Calculated properties

formula; symmetry; functional; mean atomic volume [Å³/atom]; expt.
CTiW; Pmn21, orthorhombic; r2SCAN meta-GGA; 12.5; -
Ca2Ga2S3Se2; P-3m1, trigonal; HSE06+D3; 23.2; -
Eu2SbH; P4/nmm; r2SCAN meta-GGA; 25.0; -
Yb4Rh7Ge6; Im-3m; r2SCAN meta-GGA; 17.0; volume 16.53 Å³/atom (diffraction)